compound	space group	system	method	remark	result	experiment
Tl3ScPu2S6	C2/m, No. 12	-	r²SCAN+rVV10	-	m_e* (DOS) 14 m0; N_C (300 K) 1.3e+21 per cm³; gap to the next-higher conduction band in the same spin channel 0.00 eV; DOS effective mass m*_DOS (holes) 16 m0; N_v at 300 K 1.5e+21 per cm³; ΔE to next VB (same spin) 0.00 eV	-
LaYSc2Au4Ga4	C2/m, No. 12	-	GGA-PBEsol	without LO-TO splitting	highest-frequency Γ mode without LO–TO splitting 243 1/cm	-
C14H18Br4GeN2	Cmce, No. 64	-	r²SCAN+rVV10	-	volume per atom 11.1 Å3/atom	-
Ba5CaMg3	P6_3/mcm, No. 193	-	r²SCAN	-	shortest Ba–Mg bond length 3.62 Å; d_NN(Ba–Ba) 4.01 Å; d_NN(Ca–Ca) 4.01 Å	-
MoRuCoAl9	R3, No. 146	-	GGA-PBEsol	-	total magnetic moment per atom 0.10 μ_B/atom	-
Ba4B11O20F	Cmc2_1, No. 36	-	BEEF-vdW	-	volume per atom 12.6 Å3/atom	volume 12.04 Å³/atom (296 K, diffraction)
HfMnCoPt	Pmmm, No. 47	-1% isotropic strain within the (001) plane	MACE-MPA-0 (machine-learned potential)	-	strain energy per atom 2.611 meV atom⁻¹; average in-plane stress (σ_xx + σ_yy)/2 (tensile > 0) -2.896 GPa	-
HfTiAg	P4/nmm	-	MACE-MPA-0 (machine-learned potential)	-	volume per atom 19.0 Å3/atom	-
PH4Br (phosphonium bromide)	P4/nmm, No. 129	2D sheet, 2-layer	rVV10	-	cleavage energy E_cl 0.93 J/m²	-
Sr2SnO(PO4)2	C2/c, No. 15	at a temperature of 600 K	r²SCAN	-	κ_L 1.2 W/(m·K); lattice thermal conductivity κ_l in the absence of isotopic disorder 1.2 W/(m·K); κ_L at 100 nm grain size 1.2 W/(m·K); lattice thermal diffusivity 0.42 mm²/s; constant-volume heat capacity 2.88 MJ/(m³ K); heat-capacity-weighted relative anharmonic linewidth (% of phonon frequency) 6.5	-
Na2ScHf2As3S2	I4/mmm, No. 139	face: (0 0 1)	r²SCAN	-	{001} Wulff area fraction 54 %	-
CaPt2Ga2	P4/nmm	-	r²SCAN	-	volume per atom 18.6 Å3/atom	-
PbSb2O6-type strontium metaantimonate	-	positive charge carriers (holes)	HSE06 with spin–orbit coupling	The holes are so heavy that they may hop rather than move in bands, which the calculation assumes	absolute Seebeck coefficient S(T = 900 K) at doping level N = 1e+18 cm⁻³ 906 μV K⁻¹; absolute Seebeck coefficient S(T = 900 K) at doping level N = 1e+19 cm⁻³ 708 μV K⁻¹; absolute Seebeck coefficient S(T = 900 K) at doping level N = 1e+20 cm⁻³ 509 μV K⁻¹; absolute Seebeck coefficient S(T = 900 K) at doping level N = 1e+21 cm⁻³ 312 μV K⁻¹	-
TlCaMnBr5	C2/c	-	HSE	-	calculated E_g 4.89 eV	-
ordered Cs0.25K0.75H	I4/mmm, No. 139	at 3 GPa	DD-r²SCANH	-	calculated E_g 4.97 eV	-
ZrSeTe	C2/m, No. 12	-	r²SCAN+rVV10	-	Debye temperature from elastic constants 206.0 K	-
Li3YSc2S3Te3	P31m, No. 157	+1.6% isotropic strain within the (10-10) plane	PET-OMAD-S (machine-learned potential)	-	lowest Γ-point phonon frequency excluding acoustic modes (imaginary reported as negative) 57.48 1/cm	-
CaThB8	Cmmm, No. 65	-	r²SCAN	-	plasma energy 3.37 eV; r.m.s. Fermi speed 5.34 ×10⁵ m/s; product of electrical resistivity ρ and carrier mean free path λ 24.6 ×10⁻¹⁶ Ω m²; ω_p,min 2.78 eV; maximum plasma energy ħω_p 4.30 eV; best-axis ρλ 15.7 ×10⁻¹⁶ Ω m²	-
Li3BiS4	I-42m, No. 121	-	HSE	-	ΔE_f -0.81 eV/atom	-
BaBePuN3	P2_1/m, No. 11	-	r²SCAN	-	modulus of the beryllium nuclear quadrupole coupling e²Qq/h 0.714 MHz; highest NQR transition frequency for Be 0.357 MHz	-
half-Heusler LiAlGe	-	Al-on-Li antisite defect, under the most favorable growth conditions for the defect	r²SCAN with HSE06 band edges	further charges may be stable	E_form (E_F at midgap) 1.38 eV	-
YSc2Te4	C2/m	-	r²SCAN+rVV10	-	shear modulus μ 26.3 GPa; modulus of elasticity in tension 66.8 GPa; Poisson ratio 0.27; mass density 5.38 g/cm^3; inverse volume compressibility 47.8 GPa; universal elastic anisotropy index 0.16	-
CuPtO4	P2_1/c, No. 14	-	r²SCAN	-	DOS at E_F with SOC 0.35 per eV per atom; binding energy per atom relative to free atoms (SOC included) 3.91 eV/atom	-
SnF4 (tin tetrafluoride)	I4/mmm, No. 139	at a temperature of 300 K	r²SCAN+rVV10	-	median heat-carrier MFP 12 nm; median v_g of heat-carrying phonons 5.0 km s⁻¹; median heat-carrier lifetime 2.3 ps	-
interface between Ba3Pt and a-ZrO2	-	-	r²SCAN with HSE06 band edges	a learned potential made the glass; doubtful	hole barrier height 4.37 eV	-
AgBiTe2 (silver bismuth ditelluride)	R-3m, No. 166	-	r²SCAN+rVV10	-	volume per atom 29.0 Å3/atom	AgBiTe2 (P-3m1): volume 29.89 Å³/atom (diffraction)
ordered WSe0.5S1.5	P-6m2, No. 187	-	r²SCAN+rVV10	-	mass density 8.02 g/cm^3; energy relative to competing phases 10 meV atom⁻¹; cohesive energy 5.60 eV/atom	-
V12PtGe3	Pmmm, No. 47	-	r²SCAN	-	mean Bader atomic volume of vanadium 11.4 Å3; mean Bader atomic volume of platinum 22.0 Å3; mean Bader atomic volume of germanium 18.3 Å3	-
BaSrZn2O2Se2	P3m1	Li on Sr's site	r²SCAN with HSE06 band edges	further charges may be stable	no-phonon line energy for electron trapping by the defect in charge state 0 2.37 eV; Franck-Condon shift d_FC for capture of an electron by a center of charge 0 0.66 eV; average vibrational quantum for electron capture by a centre of charge 0 27 meV; lower bound on the electron–phonon coupling strength (Huang–Rhys S) for electron capture at defect charge 0 24.0; classical electron capture barrier for charge state 0 1.12 eV; peak emission energy E_em for electron capture at charge 0 (if radiative) 1.71 eV	-
alpha-TiNI	Pmmn	S on N's site	r²SCAN+rVV10 with HSE06 band edges	further charges may be stable	(+/0) thermodynamic transition level above the valence band edge 0.54 eV; donor ionization energy (+/0) 0.01 eV	-
LaFe2Si	P6_3/mmc, No. 194	-	GGA-PBEsol	-	volume per atom 17.8 Å3/atom	-
Y2MnCrO6	P21/c	-	r²SCAN+U	-	shortest Mn–O bond length 1.90 Å; shortest Cr–O bond length 1.97 Å; shortest Y–O bond length 2.23 Å	-